monoclinic Cu2GeS3, geometry: r2SCAN
functional: an optimally tuned hybrid with spin-orbit coupling
calculated E_g (direct): 1.16 eV
experiment: band gap 1.59 eV (exciton photoluminescence)

cesium promethium tin sulfide (CsPmSnS3) (space group P21/m, #11)
functional: HSE
remark: 4f levels left out
calculated E_g (direct): 1.82 eV
calculated energy gap including spin-orbit interaction: 1.73 eV
calculated minimum direct band gap with spin-orbit coupling: 1.80 eV